| crystal | space group | system | lab value | theory | remark | volume [Å³/atom] |
|---|---|---|---|---|---|---|
| B2Co7Sc3 | P6_3/mmc | - | - | r2SCAN meta-GGA | - | 11.9 |
| B2GaIn2N5 | Cm | - | - | DFT (PBEsol) | - | 10.1 |
| pyrite-type RuSe2 | - | - | volume 17.42 Å³/atom (diffraction) | r2SCAN meta-GGA | - | 17.7 |
| Br6InNa2Sc | R3 | - | - | r2SCAN+rVV10 | - | 30.7 |
| HgTe2Zn | R3m | - | - | r2SCAN+D3(BJ)-ATM | - | 31.5 |
| BaInIrO6 | P312 | - | - | r2SCAN meta-GGA | - | 16.0 |
| Al2As2Ga2SeSn | C2 | - | - | PET-MAD-S 1.6 (machine-learned potential) | - | 24.8 |
| Au2CsRb | P4/mmm | - | - | DFT (PBEsol) | - | 34.3 |
| Co2MgZr | Fm-3m | - | - | DFT (PBEsol) | - | 14.1 |
| Nb5Si3 | I4/mcm | - | volume 16.03 Å³/atom (diffraction) | r2SCAN meta-GGA | - | 16.1 |
| Au4In3La | P4/mmm | - | - | HISS | - | 23.5 |
| B2GaP2Sb | P3m1 | - | - | PBEsol+D3(BJ) | - | 16.2 |
| rock-salt CeS | - | - | volume 24.11 Å³/atom (diffraction) | r2SCAN meta-GGA | - | 24.5 |
| CaN2Ta2 | P-3m1 | NM calculation | - | r2SCAN meta-GGA | - | 13.5 |
| CdI6Sn2 | C2/m | uniaxially strained by -0.5% along [100] | - | r2SCAN+rVV10 | - | 39.2 |
| C4H12F4O2Se2Sn2 | P-1 | at a pressure of 4 GPa | - | r2SCAN+D3(BJ) | - | 9.8 |
| C5FeO5 | C2/c | +2.4% isotropic strain within the (100) plane | unstrained C5FeO5 (C2/c): volume 16.01 Å³/atom (diffraction) | PET-MAD-S 1.6+D3(BJ) (machine-learned potential) | - | 15.6 |
| Hf5S2Se6Te2 | P3m1 | +1.2% isotropic strain within the (0001) plane | - | rev-vdW-DF2 | - | 25.7 |
| Al5Fe | P-62m | AFM, alternating (0001) planes | - | DFT (PBEsol) | - | 14.2 |
| S2Ti | P6_3/mmc | - | S2Ti (C2/m): volume 39.12 Å³/atom (diffraction) | GFN1-xTB (tight binding) | doubtful: it relaxed to a cell whose proportions differ from the given one's by over 8% | 17.1 |
| CrIr2O7 | P2_1 | - | - | r2SCAN+rVV10 | - | 12.9 |
| AcAgF4 | P4/mmm | - | - | r2SCAN meta-GGA | - | 16.9 |
| L12 Pt3Sn | Pm-3m | -1% biaxial strain in the (001) plane | unstrained Pt3Sn (Pm-3m): volume 16.00 Å³/atom (diffraction) | r2SCAN meta-GGA | - | 16.2 |
| CoPdRu | P3m1 | - | - | DFT (PBEsol) | - | 13.0 |
| Al4CdP4Te | R3m | uniaxially strained by +1% along [11-20] | - | DFT-LDA | - | 22.2 |
| Au2SnTe3 | P-3m1 | - | - | r2SCAN+rVV10 | - | 25.8 |
| BaIn2La2S7 | Pbam | - | - | rVV10 | - | 25.2 |
| CoZn2 | P-3m1 | - | - | HSE06 hybrid DFT | - | 13.9 |
| SnZr3 | Pmmn | - | SnZr3 (Pm-3n): volume 22.31 Å³/atom (diffraction) | r2SCAN+D3(BJ) | - | 22.0 |
| BeLi2O4Si | Pc | - | volume 8.88 Å³/atom (diffraction) | r2SCAN meta-GGA | - | 8.8 |
| FeO6RuSr2 | Fm-3m | - | - | HSE06 hybrid DFT | - | 12.0 |
| NaCl-type CaTe | - | - | volume 31.93 Å³/atom (diffraction) | HSE06 hybrid DFT | - | 32.5 |